Computed values

Q: What does r²SCAN give for BiP3Y4 (space group No. 221)?
A: The shear modulus (Hill average) is 54.17 GPa, the Young's modulus (Hill average) is 132.5 GPa, the elastic constant C11 is 185.4 GPa, the elastic constant C12 is 26.71 GPa, the elastic constant C44 is 41.78 GPa and the Poisson's ratio (Hill average) is 0.223.

Q: What does PET-OMat-S (machine-learned potential) give for Mn7Nb6 (space group No. 166)?
A: The shear modulus (Hill average) is 54.47 GPa, the Young's modulus (Hill average) is 148.4 GPa, the elastic constant C11 is 250.7 GPa, the elastic constant C12 is 150.8 GPa, the elastic constant C13 is 138.2 GPa and the elastic constant C33 is 258.3 GPa.

Task: estimate the PET-OMat-S (machine-learned potential) result for Al3Cu2Y (space group No. 191).
Answer: shear modulus (Hill average) 63.88 GPa, Young's modulus (Hill average) 156.3 GPa, elastic constant C11 161.9 GPa, elastic constant C12 45.36 GPa, elastic constant C13 61.92 GPa and elastic constant C33 192.0 GPa

Task: estimate the SevenNet-0 (machine-learned potential) result for NbSTe (space group No. 216) (remark: doubtful: the cell is unstable against strain in DFT).
Answer: shear modulus (Hill average) 8.43 GPa, Young's modulus (Hill average) 23.47 GPa, elastic constant C11 47.75 GPa, elastic constant C12 30.42 GPa, elastic constant C44 8.28 GPa and Poisson's ratio (Hill average) 0.392

Task: estimate the GGA-PBEsol result for Be2P2Sr (space group No. 139).
Answer: shear modulus (Hill average) 42.19 GPa, Young's modulus (Hill average) 106.6 GPa, elastic constant C11 183.6 GPa, elastic constant C12 13.08 GPa and elastic constant C13 38.95 GPa

Q: What does PET-OMat-S (machine-learned potential) give for RhSiSr (space group No. 129)?
A: The shear modulus (Hill average) is 37.77 GPa, the Young's modulus (Hill average) is 91.88 GPa, the elastic constant C11 is 126.6 GPa, the elastic constant C12 is 37.14 GPa, the elastic constant C13 is 28.14 GPa and the elastic constant C33 is 69.07 GPa.

Task: estimate the GGA-PBEsol result for In2Se2Te2Zn (space group No. 5).
Answer: shear modulus (Hill average) 16.79 GPa, Young's modulus (Hill average) 42.70 GPa, Poisson's ratio (Hill average) 0.272, longitudinal speed of sound in a polycrystal 3.080 km/s and transverse speed of sound in a polycrystal 1.725 km/s

Task: estimate the GGA-PBEsol result for Ag2Hg2Sc2TeS5 (space group P1).
Answer: shear modulus (Hill average) 9.50 GPa, Young's modulus (Hill average) 26.95 GPa, Poisson's ratio (Hill average) 0.419, longitudinal speed of sound in a polycrystal 3.530 km/s and transverse speed of sound in a polycrystal 1.318 km/s

Q: What does SevenNet-0 (machine-learned potential) give for Nb3Au5 (space group P4/mmm)?
A: The shear modulus (Hill average) is 15.04 GPa, the Young's modulus (Hill average) is 43.87 GPa, the elastic constant C11 is 175.5 GPa, the elastic constant C12 is 172.6 GPa, the elastic constant C13 is 167.4 GPa and the elastic constant C33 is 225.0 GPa.

Q: What does PET-OMAD-S (machine-learned potential) give for Au5AgAl (space group P4/mmm)?
A: The shear modulus (Hill average) is 22.26 GPa, the Young's modulus (Hill average) is 63.24 GPa, the elastic constant C11 is 156.4 GPa, the elastic constant C12 is 114.3 GPa, the elastic constant C13 is 127.3 GPa and the elastic constant C33 is 146.7 GPa.

Task: estimate the PET-OMat-S (machine-learned potential) result for Ba2NiO6Se (space group No. 225) (remark: not the ground state).
Answer: shear modulus (Hill average) 67.78 GPa, Young's modulus (Hill average) 172.1 GPa, elastic constant C11 182.1 GPa, elastic constant C12 95.70 GPa, elastic constant C44 91.69 GPa and Poisson's ratio (Hill average) 0.270

Q: What does PET-OMat-S+D3(BJ) (machine-learned potential) give for MgCdZn2S4 (space group P3m1)?
A: The shear modulus (Hill average) is 22.93 GPa, the Young's modulus (Hill average) is 61.63 GPa, the elastic constant C11 is 95.21 GPa, the elastic constant C12 is 51.60 GPa, the elastic constant C13 is 45.21 GPa and the elastic constant C33 is 119.0 GPa.

Task: estimate the PET-OMat-S (machine-learned potential) result for NbIrCo4 (space group F-43m).
Answer: shear modulus (Hill average) 87.32 GPa, Young's modulus (Hill average) 228.0 GPa, elastic constant C11 316.2 GPa, elastic constant C12 135.3 GPa, elastic constant C44 85.28 GPa and Poisson's ratio (Hill average) 0.306

Q: What does Stillinger-Weber (force field) give for Hg2S4SeZn3 (space group No. 160)?
A: The shear modulus (Hill average) is 28.11 GPa, the Young's modulus (Hill average) is 75.64 GPa, the elastic constant C11 is 122.6 GPa, the elastic constant C12 is 61.94 GPa, the elastic constant C13 is 59.24 GPa and the elastic constant C33 is 127.0 GPa.

Q: What does PET-MAD-S 1.6 (machine-learned potential) give for Ca3LaSr2 (space group No. 123)?
A: The shear modulus (Hill average) is 6.82 GPa, the Young's modulus (Hill average) is 17.63 GPa, the elastic constant C11 is 28.99 GPa, the elastic constant C12 is 1.51 GPa, the elastic constant C13 is 13.71 GPa and the elastic constant C33 is 14.01 GPa.

Q: What does PET-OMat-S (machine-learned potential) give for B2BaBe2F2NiO6 (space group No. 147)?
A: The shear modulus (Hill average) is 69.10 GPa, the Young's modulus (Hill average) is 169.8 GPa, the elastic constant C11 is 294.4 GPa, the elastic constant C12 is 86.41 GPa, the elastic constant C13 is 41.52 GPa and the elastic constant C33 is 118.2 GPa.

Q: What does PET-OMat-S (machine-learned potential) give for MoO6Sc2 (space group No. 121)?
A: The shear modulus (Hill average) is 53.88 GPa, the Young's modulus (Hill average) is 143.5 GPa, the elastic constant C11 is 185.1 GPa, the elastic constant C12 is 136.3 GPa, the elastic constant C13 is 99.46 GPa and the elastic constant C33 is 240.2 GPa.

Task: estimate the Stillinger-Weber (force field) result for ordered Cd0.8Zn0.2Te (space group No. 44).
Answer: shear modulus (Hill average) 20.07 GPa, Young's modulus (Hill average) 52.36 GPa, Poisson's ratio (Hill average) 0.304, longitudinal speed of sound in a polycrystal 3.496 km/s, transverse speed of sound in a polycrystal 1.854 km/s and elastic Debye temperature 192.7 K

Q: What does SevenNet-0 (machine-learned potential) give for B2Rh3Y (space group No. 191)?
A: The shear modulus (Hill average) is 68.41 GPa, the Young's modulus (Hill average) is 184.7 GPa, the elastic constant C11 is 299.7 GPa, the elastic constant C12 is 163.3 GPa, the elastic constant C13 is 166.2 GPa and the elastic constant C33 is 261.5 GPa.

Task: estimate the PET-OMat-S (machine-learned potential) result for Hf2Mg2Ti (space group No. 139).
Answer: shear modulus (Hill average) 36.59 GPa, Young's modulus (Hill average) 92.33 GPa, elastic constant C11 147.2 GPa, elastic constant C12 20.83 GPa, elastic constant C13 42.69 GPa and elastic constant C33 84.48 GPa

Task: estimate the MACE-MPA-0 (machine-learned potential) result for MgSc2HfO6 (space group R3).
Answer: shear modulus (Hill average) 78.32 GPa, Young's modulus (Hill average) 200.8 GPa, elastic constant C11 280.5 GPa, elastic constant C12 124.0 GPa, elastic constant C13 90.11 GPa and elastic constant C33 227.5 GPa

Q: What does Stillinger-Weber (force field) give for Cd4SeTe4Zn (space group No. 160)?
A: The shear modulus (Hill average) is 21.68 GPa, the Young's modulus (Hill average) is 56.38 GPa, the elastic constant C11 is 80.63 GPa, the elastic constant C12 is 33.38 GPa, the elastic constant C13 is 29.30 GPa and the elastic constant C33 is 78.34 GPa.

Q: What does PET-OMat-S (machine-learned potential) give for VNi2Al3 (space group P4/mmm)?
A: The shear modulus (Hill average) is 74.19 GPa, the Young's modulus (Hill average) is 191.2 GPa, the elastic constant C11 is 234.0 GPa, the elastic constant C12 is 88.47 GPa, the elastic constant C13 is 133.2 GPa and the elastic constant C33 is 179.3 GPa.

Q: What does PET-OMat-S (machine-learned potential) give for C4HfSi3 (space group No. 215) (ordered Imm2 structure with 50% unlike-atom pairs)?
A: The shear modulus (Hill average) is 82.73 GPa, the Young's modulus (Hill average) is 215.8 GPa, the highest zone-centre vibration of the computed cell is 815.2 cm⁻¹, the energy relative to the Amm2 order is 7.890 meV/atom, the Poisson's ratio (Hill average) is 0.304 and the longitudinal speed of sound in a polycrystal is 7.361 km/s.

Q: What does PET-MAD-S 1.6 (machine-learned potential) give for BiIrTe (space group No. 29)?
A: The shear modulus (Hill average) is 68.87 GPa, the Young's modulus (Hill average) is 171.4 GPa, the Poisson's ratio (Hill average) is 0.245, the longitudinal speed of sound in a polycrystal is 4.062 km/s, the transverse speed of sound in a polycrystal is 2.362 km/s and the elastic Debye temperature is 271.6 K.

Task: estimate the PET-OMat-S (machine-learned potential) result for Co4GeV (space group No. 26).
Answer: shear modulus (Hill average) 77.13 GPa, Young's modulus (Hill average) 204.2 GPa, Poisson's ratio (Hill average) 0.324, longitudinal speed of sound in a polycrystal 5.814 km/s, transverse speed of sound in a polycrystal 2.967 km/s and elastic Debye temperature 440.4 K

Q: What does GGA-PBEsol give for Hg2Ge2P3Sb (space group C2)?
A: The shear modulus (Hill average) is 31.35 GPa, the Young's modulus (Hill average) is 81.17 GPa, the Poisson's ratio (Hill average) is 0.295, the longitudinal speed of sound in a polycrystal is 4.053 km/s, the transverse speed of sound in a polycrystal is 2.187 km/s and the elastic Debye temperature is 251.6 K.

Q: What does MACE-MPA-0 (machine-learned potential) give for BeAg2GeTe3S (space group P1)?
A: The shear modulus (Hill average) is 14.47 GPa, the Young's modulus (Hill average) is 39.03 GPa, the Poisson's ratio (Hill average) is 0.349, the longitudinal speed of sound in a polycrystal is 3.364 km/s, the transverse speed of sound in a polycrystal is 1.620 km/s and the elastic Debye temperature is 181.1 K.

Q: What does MACE-MPA-0 (machine-learned potential) give for PdPt2NiSi2 (space group P3m1)?
A: The shear modulus (Hill average) is 52.21 GPa, the Young's modulus (Hill average) is 141.5 GPa, the elastic constant C11 is 248.5 GPa, the elastic constant C12 is 151.2 GPa, the elastic constant C13 is 129.5 GPa and the elastic constant C33 is 180.1 GPa.

Q: What does PET-OMAD-S (machine-learned potential) give for Bi4Cd2PbSn (space group No. 82)?
A: The shear modulus (Hill average) is 9.23 GPa, the Young's modulus (Hill average) is 25.37 GPa, the highest zone-centre vibration of the computed cell is 141.2 cm⁻¹, the energy of mixing from CdSnBi2 and CdPbBi2 in the I-42d structure is -0.190 meV/atom, the Poisson's ratio (Hill average) is 0.375 and the longitudinal speed of sound in a polycrystal is 2.473 km/s.

Q: What does MACE-MPA-0 (machine-learned potential) give for AuIn2Ti (space group No. 123)?
A: The shear modulus (Hill average) is 36.42 GPa, the Young's modulus (Hill average) is 96.13 GPa, the elastic constant C11 is 127.0 GPa, the elastic constant C12 is 59.05 GPa, the elastic constant C13 is 74.48 GPa and the elastic constant C33 is 132.9 GPa.

Task: estimate the r²SCAN result for rutile HfO2.
Answer: shear modulus (Hill average) 108.7 GPa, Young's modulus (Hill average) 281.2 GPa, elastic constant C11 285.0 GPa, elastic constant C12 199.9 GPa, elastic constant C13 153.8 GPa and elastic constant C44 109.3 GPa
As measured, HfO2 (P21/c) has a shear modulus of 109.2 GPa (powder, sonic resonance at room temperature). As measured, HfO2 (phase not stated) has a Young's modulus of 220 GPa.